We ran DFT-r2SCAN on Cs2Pa(BO3)2 [R-3m] and found that its largest spin moment within a sphere is 0.79 μB.

We ran DFT-r2SCAN on substitutional Pt on the In site (Pt_In) in In2O3 glass (averaged over sites, Fermi level at the valence band maximum, referenced to fcc Pt and tetragonal In) (remark: the same calculation in HSE06 failed its lab check; a learned potential made the glass; only 2 of 6 sites gave a value) and found that its formation energy (charge -2) is 8.62 eV and its formation energy (charge -3) is 10.81 eV.

We ran r²SCAN+SOC on Sb2Se2S [R3m] (remark: The undoped crystal's own electrons and holes change the coefficient by 10 μV/K or more up to 10¹⁸ per cm³ at 600 K and up to 10¹⁹ at 900 K, and the second set's often at heavier doping and lower temperature too. Those values hang on the gap, and on giving electrons and holes the same relaxation time. r2SCAN usually makes a gap too narrow. HSE06 gives these bands a gap of 0.55 eV) and found that its undoped Seebeck coefficient with scattering by density of states (300 K) is -522 μV/K, its undoped Seebeck coefficient with scattering by density of states (600 K) is -320 μV/K and its undoped Seebeck coefficient with scattering by density of states (900 K) is -224 μV/K.

When Y5Si3(10-10) on a Tm(10-11) substrate is calculated with r²SCAN+rVV10, the work of separation is 2.35 J/m², the shortest distance across is 2.82 Å and the contact potential is 1.03 eV.

We ran DFT-HSE06 on palladium selenite(001) [P2_1/m] (Se termination above 2 O, from the bulk band edges) and found that its surface ionization energy is 6.39 eV.

We ran r²SCAN+rVV10 on Cs2MgSnTe4(001) [C2/c] and found that its surface energy is 0.21 J/m2.

When CZGS [Ama2] (-3% equibiaxial strain in (001)) is calculated with M06 (remark: doubtful: the result may owe much to the strain of another method's geometry), the onset of strong absorption (10 per μm) is 2.948 eV, the reflectance at 589 nm is 22.66 %, the refractive index at 589 nm is 2.817, the extinction coefficient at 589 nm is 0.001, the refractive index at 193 nm is 2.732 and the extinction coefficient at 193 nm is 1.231. As measured, unstrained Cu2ZnGeS4 (I-4) has a refractive index of 2.65 (at 886 nm, variable-angle spectroscopic ellipsometry).

We ran DFT-HSE06 on CsCrN2 [Fd-3m] and found that its calculated gap of one spin is 3.04 eV.

When NdSmBr5 [P2_1/m] is calculated with DFT-HSE06 (remark: 4f moments left out), the sizes of the largest moments within atomic spheres (Sm) is 0.17 μB and the sizes of the largest moments within atomic spheres (Nd) is 0.16 μB.

When Pt vacancy migration in BaPt5 [P6/mmm] (path: the easiest) is calculated with r²SCAN on a learned potential's paths, the migration barrier is 1.79 eV.

We ran r²SCAN+rVV10 on Sc2CF2 [P-3m1] (at a temperature of 600 K) and found that its lattice thermal conductivity (a) is 6.3 W/(m K), its lattice thermal conductivity (b) is 6.3 W/(m K) and its lattice thermal conductivity (c) is 2.6 W/(m K).

When Zr3Bi [P4/mmm] is calculated with DFT-r2SCAN, the states at the Fermi level is 0.96 per eV per atom.

We ran HISS+SOC on Sb3AlN3P [P3m1] (in the In3AlN3P lattice) and found that its density of states within about 0.2 eV of the Fermi level is 0.277 states/eV per atom.

When Hg2PuF8 [C2] is calculated with DFT-r2SCAN, the sizes of spin moments (with spin-orbit coupling, Pu) is 3.36 μB and the net spin moment (with spin-orbit coupling) is 3.85 μB per formula unit.

When NiAg2CuO4 [P2/m] (-1% equibiaxial strain in (001)) is calculated with CHGNet 0.3.0 (machine-learned potential), the energy relative to the unstrained cell is 0.857 meV/atom and the mean in-plane stress, positive in tension is -1.116 GPa.

We ran DFT-r2SCAN on CaFeOS [Cmc21] and found that its density is 3.500 g/cm³, its mean distance to the nearest neighbour is 2.083 Å, its lattice constant a is 3.756 Å, its lattice constant b is 6.516 Å, its lattice constant c is 11.16 Å and its mean distance from the Fe site to its first shell of neighbours is 1.862 Å.